Simulation summary

When LaYPd2Si6 [P4mm, tetragonal] is calculated with DFT (r2SCAN), the formation energy per atom is -0.7 eV/atom.

When B2O3 [P63/mcm, hexagonal] is calculated with r²SCAN+rVV10, the formation energy per atom is -2.5 eV/atom. Experiment gives B2O3 (amorphous) a formation enthalpy of -299.84 kcal/mol, or -2.6005 eV/atom (298 K, glass).

We ran DFT (r2SCAN) on Co2ZrPb [Fm-3m] and found that its formation energy per atom is -0.1 eV/atom.

We ran DFT (r2SCAN) on Li2CoS2 [P-4m2] and found that its formation energy per atom is -1.0 eV/atom.

We ran PET-OMAD-S (machine-learned potential) on ordered CuI0.75Br0.25 [P-43m, cubic] and found that its formation energy per atom is -0.3 eV/atom.

We ran DFT (r2SCAN) on RbMn2SbS [I4mm, tetragonal] and found that its formation energy per atom is -0.8 eV/atom.

We ran DFT (PBEsol) on ordered Hg0.5Cd0.5S [P3m1, trigonal] and found that its formation energy per atom is -0.4 eV/atom.

We ran DFT (r2SCAN) on MgCoNi [Amm2, orthorhombic] and found that its formation energy per atom is -0.1 eV/atom.

When LiRh2Pb [Fm-3m] is calculated with DFT (PBEsol), the formation energy per atom is -0.2 eV/atom.

When hedenbergite (CaFeSi2O6) is calculated with r²SCAN+U, the formation energy per atom is -2.9 eV/atom. Experiment gives it a formation enthalpy of -2839.9 kJ/mol (hedenbergite, 298.15 K).

We ran DFT (r2SCAN) on HgTaS2 [P63/mmc] and found that its formation energy per atom is -0.9 eV/atom.

We ran DFT (r2SCAN) on Y2Mg2Nb3B12 [P-6m2, hexagonal] and found that its formation energy per atom is -0.6 eV/atom.

When ZnTe [F-43m] is calculated with optB86b-vdW, the formation energy per atom is -0.4 eV/atom. Experiment gives ZnTe (F-43m) a formation enthalpy of -28.1 kcal/mol (298 K).

We ran DFT (r2SCAN) on TbHg3 [Pm-3m] and found that its formation energy per atom is -0.4 eV/atom.

When Ga3O3(BO3) [P63/m] is calculated with DFT (r2SCAN), the formation energy per atom is -2.2 eV/atom.

We ran DFT (r2SCAN) on MnCr2Se4 [Fd-3m, cubic] and found that its formation energy per atom is -0.9 eV/atom.

We ran DFT (r2SCAN) on K3Pt4In2 [Imma, orthorhombic] and found that its formation energy per atom is -0.3 eV/atom.

When CrF3 [Imma] is calculated with hybrid DFT (HSE06), the formation energy per atom is -3.1 eV/atom. As measured, CrF3 (R-3c) has a formation enthalpy of -266 kcal/mol (298 K).

When ScYAl2N4 [R3m, rhombohedral] is calculated with RPBE, the formation energy per atom is -1.2 eV/atom.

When Zr3Ni16Ru4P6 [R3m, rhombohedral] is calculated with DFT (r2SCAN), the formation energy per atom is -0.6 eV/atom.

We ran DFT (r2SCAN) on YAu9 [P4/m, tetragonal] (non-spin-polarized) and found that its formation energy per atom is -0.3 eV/atom.

When MnCoSn2O6 [R3] is calculated with DFT (PBEsol) (remark: not the ground state), the formation energy per atom is -1.4 eV/atom.

When BeZrSi [P63/mmc, hexagonal] is calculated with TPSS (remark: doubtful: it includes the strain energy of another functional's geometry), the formation energy per atom is -0.8 eV/atom.

When LiTe [Cmcm, orthorhombic] is calculated with r²SCAN+rVV10, the formation energy per atom is -0.7 eV/atom.

When NbV2 [Fd-3m, cubic] is calculated with DFT (PBE), the formation energy per atom is 0.0 eV/atom.

When SmTbMn2O6 [P21/m, monoclinic] is calculated with r²SCAN+U+rVV10, the formation energy per atom is -3.0 eV/atom.

When Cs2O [Pbcn, orthorhombic] is calculated with r²SCAN+rVV10, the formation energy per atom is -1.1 eV/atom. When Cs2O (R-3m) is measured, the formation enthalpy is -345.9 kJ/mol (298 K, thermochemical tables).

When PtSc6Cl10 [C2/m] is calculated with r²SCAN+rVV10, the formation energy per atom is -2.1 eV/atom.

We ran DFT (r2SCAN) on HgZnAsO4 [P-1, triclinic] and found that its formation energy per atom is -1.3 eV/atom.

We ran r²SCAN+rVV10 on Na2Si5B50O18 [P1, triclinic] and found that its formation energy per atom is -1.2 eV/atom.

We ran r²SCAN+U on Mn2VF6 [P42/mnm, tetragonal] and found that its formation energy per atom is -3.0 eV/atom.

We ran rev-vdW-DF2 on BeIBr [P3m1] and found that its formation energy per atom is -0.5 eV/atom.